Simulation summary

Ni2Ta3Zr (Fmm2) by r2SCAN meta-GGA => volume 16.0 Å³ per atom
Zr(NH3)F4 (P-1) by r2SCAN+rVV10 => highest phonon frequency 3577 cm-1, highest longitudinal phonon frequency at gamma 3577 cm-1, mean phonon frequency 812 cm-1, Debye temperature of the mean phonon frequency 1557 K, widest phonon gap 1708 cm-1, zero point energy 151.0 meV/atom
AlNiPt2Zn2Zr3 (Amm2) by r2SCAN meta-GGA => energy of formation -0.83 eV per atom
TiMnIr2 (P4/mmm) by r2SCAN meta-GGA => sizes of spin moments (with spin-orbit coupling, Mn) 3.65 μB
Fe4Ta3Ti (P4/mmm) by r2SCAN + SOC => spin magnetisation 0.31 T
thallium manganese trichloride (TlMnCl3) (Pnma) by r2SCAN+U+rVV10 => largest spin moment within a sphere 4.44 μB, mean spin splitting in the top 1 eV of filled states 0.009 eV, mean spin splitting in the bottom 1 eV of empty states 0.004 eV, best other order less best altermagnet 0.1 meV per magnetic atom [lab value: TlMnCl3 (phase not stated): ordered moment = 4.7 μB (for Mn, 4.2 K, neutron diffraction)]
AgPdGaF6 (P42nm) by HSE06 hybrid DFT => theoretical least direct gap 2.65 eV
K3PmPr2Se6 (C2/m) by r2SCAN+rVV10 shifted to the HSE06 gap => refractive index at long wavelengths 2.29, electronic permittivity 5.26, refractive index at 589 nm 2.46, birefringence at long wavelengths 0.140, birefringence at 589 nm 0.195, Abbe number 9.5
GeS2Sn (Pmc21) by r2SCAN meta-GGA => net moment 0.00 μB per atom
anatase TiO2 (I41/amd), Ti 2p core level, reference: titanium, in space group 194 by r2SCAN meta-GGA => binding energy from the valence band top 455.35 eV, binding energy shift 1.55 eV, initial state part of the shift -0.19 eV, screening part of the shift 1.74 eV
MgS3Se2Zn4 (R3m), uniaxially strained by +1.2% along [1-100] by HSE06 hybrid DFT => volume 21.9 Å³ per atom
Li2AgIn (F-43m) by DFT (PBEsol) => volume 17.1 Å³ per atom [lab value: volume = 17.74 Å³/atom (diffraction)]